cubic SrCl2: theory against experiment

Band gap. Experiment gives 7.5 eV (Cl K and L2). Calculations give 8.21 eV with evGW@r2SCAN, 4.81 eV with M11-L, 5.24 eV with GGA-PBE, 8.21 eV with evGW0@r2SCAN, 7.25 eV with PBE0, 4.99 eV with LDA, 5.31 eV with PBE+D3, 6.59 eV with HSE, 7.64 eV with GW (G₀W₀@PBE), 9.30 eV with GLLB-SC, 5.94 eV with r²SCAN, 4.88 eV with rVV10, 5.12 eV with PBEsol+D3(BJ) and 5.89 eV with SCAN.

Static dielectric constant. Measurements give 9.2 (at 3.75 MHz) and 9.19 (298 K). Calculations give 7.798 with GGA-PBEsol, 9.09 with BLYP, 8.18 with B3LYP, 7.73 with PBE0, 7.103 with r2SCAN+D3(BJ)-ATM, 9.78 with revPBE, 7.24 with LDA, 7.85 with HSE, 7.04 with r2SCAN+D3, 7.33 with r²SCAN, 7.88 with revPBE+D3, 8.545 with GGA-PBE, 7.77 with PBE+D3 and 7.02 with HSE06+D3.

Volume. In the lab it is 28.23 Å³/atom (diffraction). Calculations give 29.09 Å³/atom with GGA-PBE, 28.13 Å³/atom with PBEsol, at 300 K with vibrations, on the crystal relaxed again in that, 28.51 Å³/atom with r²SCAN, 29.03 Å³/atom with PW91, 28.66 Å³/atom with revTPSS, 29.17 Å³/atom with PBE+D2, 28.62 Å³/atom with PBE0, 28.09 Å³/atom with CHGNet 0.3.0+D3(BJ) (machine-learned potential), 27.88 Å³/atom with SCAN, 26.21 Å³/atom with LDA, 27.54 Å³/atom with GGA-PBEsol, 28.67 Å³/atom with HSE, 28.52 Å³/atom with r2SCANh and 28.92 Å³/atom with MS0.

Cohesive energy. Measurements give 302.7 kcal/mol, or 4.375 eV per atom (298 K), 4.23 eV per atom (heats of formation), 295.2 kcal/mol, or 4.267 eV per atom and 295.9 kcal/mol, or 4.277 eV per atom. Calculations give 4.14 eV/atom with the RPA on formation and cohesion (on r2SCAN's orbitals), 4.35 eV/atom with diffusion Monte Carlo on cohesion (with LDA's fixed nodes), 4.34 eV/atom with AFQMC, on the r2SCAN+rVV10 structure, 4.32 eV/atom with r²SCAN, 4.349 eV/atom with AFQMC, 4.45 eV/atom with r2SCAN+rVV10, 4.14 eV/atom with RPA, on the r2SCAN+rVV10 structure and 4.37 eV/atom with diffusion Monte Carlo, on the r2SCAN+rVV10 structure.

Heat capacity at 300 K. In the lab it is 18.07 cal/(mol K) (heat capacity, α, 298 K). Calculations give 74.52 J/(K mol SrCl2) with r²SCAN, 74.88 J/(K mol SrCl2) with PET-OMAD-S (machine-learned potential), 74.7 J/(K mol SrCl2) with GGA-PBEsol and 73.8 J/(K mol SrCl2) with LDA.

Electronic dielectric constant. In the lab it is 2.7 (fluorite, 80 K), 2.72 (fluorite) and 2.86 (Lorentz-oscillator analysis of infrared reflectivity). Calculations give 2.75 with RPBE, 2.72 with HSE, 2.7 with PBE0, 2.93 with PBE+D3, 2.78 with r2SCAN, on the r2SCAN+D4 structure, 3.017 with GGA-PBEsol, 3.064 with LDA, 2.79 with r2SCAN, on the r2SCAN+rVV10 structure, 2.88 with GGA-PBE, 2.78 with HSE06+D3, 2.79 with r2SCAN and r2SCAN+rVV10, 2.77 with r²SCAN, 2.87 with r2SCAN+rVV10 shifted to the HSE06 gap and 3.03 with r2SCAN+rVV10 with independent particles and r2SCAN+rVV10's gap, on the r2SCAN+rVV10 structure.

Poisson's ratio. Experiment gives 0.327 (fluorite, single crystal, 298 K, isotropic Hill average from single-crystal elastic constants, Brillouin scattering) and 0.292. Calculations give 0.325 with vdW-DF-cx, 0.325 with r2SCAN+D4, 0.327 with GGA-PBEsol, 0.326 with GGA-PBE, 0.323 with r²SCAN, 0.322 with PBE0, 0.325 with B3LYP, 0.323 with HSE, 0.319 with SevenNet-0 (machine-learned potential), 0.323 with revPBE+D3, 0.338 with MACE-MPA-0 (machine-learned potential), 0.332 with LDA, 0.324 with HSE06+D3 and 0.326 with r2SCAN+rVV10.

TO phonon. In the lab it is 148 cm⁻¹ (fluorite, 298 K), 141 cm⁻¹ (fluorite, single crystal, infrared) and 138 cm⁻¹ (fluorite, single crystal, 300 K, infrared reflectivity). Calculations give 134 cm⁻¹ with vdW-DF2, 146 cm⁻¹ with vdW-DF3-opt2, 107 cm⁻¹ with RPBE, 133 cm⁻¹ with PBE0, 141 cm⁻¹ with GGA-PBEsol, 147 cm⁻¹ with r2SCAN+rVV10, 155 cm⁻¹ with LDA, 126 cm⁻¹ with GGA-PBE, 140 cm⁻¹ with r2SCANh, 132 cm⁻¹ with HSE, 144 cm⁻¹ with optB86b-vdW, 143 cm⁻¹ with optB88-vdW, 140 cm⁻¹ with r²SCAN and 136 cm⁻¹ with revTPSS.

C44. Measurements give 9.45 GPa (fluorite, single crystal, 300 K, ultrasonic) and 9.72 GPa (195 K, ultrasonic pulse echo). Calculations give 9.91 GPa with r²SCAN, 11.65 GPa with LDA, 8.8 GPa with revPBE+D3, 9.2 GPa with optB88-vdW, 10 GPa with r2SCANh, 10.3 GPa with r2SCAN0, 9.3 GPa with HSE, 8.44 GPa with GGA-PBE, 11.18 GPa with PET-OMAD-S+D3(BJ) (machine-learned potential), 8.4 GPa with B3LYP, 10 GPa with revTPSS, 10.16 GPa with GGA-PBEsol, 8.4 GPa with vdW-DF2 and 9.4 GPa with PBE0.

Shear modulus. In the lab it is 16.1 GPa (fluorite), 14.41 GPa (fluorite, 298 K, Hill average of single-crystal constants, Brillouin scattering elastic constants), 14.34 GPa (fluorite, 300 K, Hill average of single-crystal constants, pulse ultrasonic elastic constants) and 14.69 GPa (fluorite, 300 K, Hill average from single-crystal constants, resonance). Calculations give 14.47 GPa with PBE+D3(BJ), 13.23 GPa with GGA-PBE, 14.96 GPa with GGA-PBEsol, 16.78 GPa with LDA, 14.4 GPa with PBE0, 14.3 GPa with optB88-vdW, 14.3 GPa with HSE, 13.3 GPa with B3LYP, 14.8 GPa with vdW-DF-cx, 16.23 GPa with PET-OMAD-S+D3(BJ) (machine-learned potential), 12.2 GPa with BEEF-vdW, 15 GPa with r²SCAN, 16.3 GPa with LAK and 15.2 GPa with MS2.